Computed values

Ca2ZnSe2S (Cmc2_1, no. 36) by HSE06 => ΔEf -1.66 eV per atom
C14H10Cl4Fe2N8 (P2_1/c, no. 14) by r²SCAN+rVV10 => total magnetic moment per atom 0.00 μB per atom
Tb on CdSe(10-10) by r²SCAN with HSE06 band edges (remark: this method failed a lab check: a barrier's change between two contacts on one III–V crystal; this method failed a lab check: a barrier's change between two nitrides or other such compounds on Si or Ge; 4f levels left out) => Ec − EF at the interface -0.32 eV, EF − Ev at the interface 1.73 eV
Zr8In2C3N3 (P-3m1, no. 164) by r²SCAN => electric field gradient (EFG) Vzz at indium nuclei -25.0 ×10²¹ V/m², EFG asymmetry (In) 0.00, absolute value of eQV_zz/h at the indium nucleus 467 MHz, highest NQR transition frequency for In 77.9 MHz
TaMnFeSn (F-43m, no. 216) by r²SCAN => V/N 14.1 Å³ per atom
TiTa5 (P21/m), (100) surface, 10.7 Å film by r²SCAN+D3(BJ) => surface energy 3.33 J/m²
ordered Cu2Al0.5In0.5S3 (Cm, no. 8), +1% uniaxial strain along [001] by r²SCAN => V/N 19.0 Å³ per atom
Pt4Cu3Zn (I4/mmm, no. 139) by r²SCAN => real part of the relative permittivity at 633 nm -9.5, imaginary dielectric function ε2(633 nm) 15
Ca3Zn3Te2O12 (Ia-3d, no. 230), antisite tellurium on the zinc sublattice, in the growth that favours it most by r²SCAN with HSE06 band edges (remark: further charges may be stable) => energy of defect formation with the Fermi level at the gap centre 1.77 eV
UCu4Ag (F-43m, no. 216) by r²SCAN => electric field gradient (EFG) Vzz at copper nuclei -4.69 ×10²¹ V/m², EFG asymmetry (Cu) 0.05, absolute value of eQV_zz/h at the copper nucleus 25.0 MHz, highest NQR transition frequency for Cu 12.5 MHz, electric field gradient (EFG) Vzz at silver nuclei 0.23 ×10²¹ V/m², EFG asymmetry (Ag) 0.63
BiMg2FeO6 (R3, no. 146) by r²SCAN+U and HSE06 => wavenumber of the highest-lying longitudinal polar phonon 667 1/cm
Rb2PdH6 (Fm-3m, no. 225), at 3 GPa by DD-PBE0 => theoretical energy band gap 5.74 eV
LaAg5 (P6/mmm, no. 191) by r²SCAN => La 5d orbital occupancy per atom 2.2, band center ε_5d − EF of occupied La states -2.26 eV, La 4f orbital occupancy per atom 0.1, band center ε_4f − EF of occupied La states -2.46 eV, Ag 4d orbital occupancy per atom 9.8, band center ε_4d − EF of occupied Ag states -4.97 eV
Sr3Pt2Ga4 (C2/m, no. 12) by r²SCAN => mean atoms-in-molecules (AIM) basin volume for Sr 20.0 Å^3, mean atoms-in-molecules (AIM) basin volume for Pt 31.0 Å^3, mean atoms-in-molecules (AIM) basin volume for Ga 23.8 Å^3
K2Ni3S4 (Fddd, no. 70) by r²SCAN => absolute value of eQV_zz/h at the sulfur nucleus 3.74 MHz, highest NQR transition frequency for S 1.93 MHz
RbAuBr3 (C2/m) by r²SCAN+rVV10 => Pugh's ratio B/G 3.07, longitudinal speed of sound 2.21 km s⁻¹, transverse sound velocity 1.05 km s⁻¹, average sound velocity 1.19 km s⁻¹, θ_Debye 111 K, glass limit of κ_lat 0.24 W/m·K
perovskite EuFeO3 by r²SCAN+U => stiffness coefficient c44 95.3 GPa, stiffness coefficient c55 77.5 GPa, stiffness coefficient c66 106 GPa
wurtzite AlSb, substitutional oxygen impurity at the antimony site, in the growth that favours it most by r²SCAN+rVV10 with HSE06 band edges (remark: further charges may be stable) => defect formation energy at the valence band maximum (q = +1) 2.95 eV, defect formation energy at the valence band maximum (q = 0) 3.54 eV, defect formation energy at the valence band maximum (q = -1) 4.11 eV, defect formation energy at the valence band maximum (q = -2) 5.73 eV, defect formation energy at the valence band maximum (q = -3) 7.51 eV
YGe3 (Cmcm, no. 63), Y 3d core level, reference: yttrium, in space group 194 by r²SCAN => binding energy EB (EF = 0) 155.85 eV, XPS chemical shift 0.05 eV, ΔBE (initial-state contribution) -0.29 eV, final-state contribution to the CLS 0.34 eV
BaY2O4 (Pnma, no. 62), barium interstitial by HSE06 (remark: further charges may be stable) => ZPL energy for hole capture by the +1 charge state 4.45 eV, relaxation energy for hole capture in charge state +1 0.71 eV, mean phonon energy of the q → q + 1 hole-capture transition with q = +1 50 meV, classical barrier for nonradiative hole capture in charge state +1 4.98 eV, photoluminescence peak energy for radiative recombination of a valence-band hole with the defect in charge state +1 3.75 eV, 300 K emission peak width (FWHM) for capture of a VBM hole by the +1 charge state 0.51 eV
Na2LiCrCl6 (R3, no. 146) by r²SCAN+U => hull distance 27 meV/atom, crystal density 2.43 g cm⁻³
fcc Au(100)/monoclinic ZrO2(11-1) stack, coincidence cell 2 by r²SCAN+rVV10 => smallest cross-interface atomic separation 2.19 Å, interfacial dipole shift 0.499 eV
CsNa2Cl3 (P-3m1) by PBEsol => θD from elastic constants 214.2 K
Ba2AuP (I41/amd) by derived from AMSET without the carriers' screening of phonons (r²SCAN's bands fitted to HSE06's, with spin-orbit coupling), and from the phonons' Boltzmann equation (r²SCAN+rVV10) => peak n-type ZT at 600 K with the lattice thermal conductivity scaled from 300 K 0.7
theta-Al2O3 (C2/m, no. 12), vacancy–nitrogen defect pair (V_O–N_O) by HSE06 => metastable (+/0) level relative to the valence band maximum 4.11 eV, metastable donor ionization energy (+/0) 2.46 eV, metastable acceptor ionization energy (0/−) 3.83 eV, metastable (0/−) level's depth below the conduction band minimum 2.74 eV
ScZnGaAl (Pmmm, no. 47) by r²SCAN => average interband contribution to Im(ε) in the 800–2500 nm range 20
Zr6Fe3Al8Ni (P-1, no. 2), far pair by HSE06 (remark: not the ground state) => electronic DOS in a window of about ±0.4 eV centered on the Fermi energy 0.463 states/eV per atom, spin polarization near the Fermi level 22.48 %, total spin moment ms of the cell 9.324 Bohr magnetons, highest spin magnetic moment among all atomic sites 3.210 Bohr magnetons
RuWP2 (P6_3/mmc, no. 194) by SOGGA => electronic DOS in a window of about ±0.2 eV centered on the Fermi energy 0.472 states/eV per atom
InSbSe (Cm, no. 8), at 600 K by r²SCAN+rVV10 => median free path ℓ of the phonons that carry heat 23 nm, thermal-conductivity-weighted median phonon group velocity 1.6 km s⁻¹, median relaxation time of heat-carrying phonons 13 ps
BaTiO3 (P2_1/m, no. 11) by r²SCAN => ΔEf -3.33 eV per atom; vs expt.: BaTiO3 (P4mm): formation enthalpy = -1660 kJ/mol (298 K, Barin's thermochemical tables)
Cd8Al (I4/mmm, no. 139) by HSE03 => V/N 21.9 Å³ per atom
Hf6NiAl2 (P-62m, no. 189) by r²SCAN => mean atoms-in-molecules (AIM) basin volume for Hf 18.3 Å^3, mean atoms-in-molecules (AIM) basin volume for Ni 20.3 Å^3, mean atoms-in-molecules (AIM) basin volume for Al 22.6 Å^3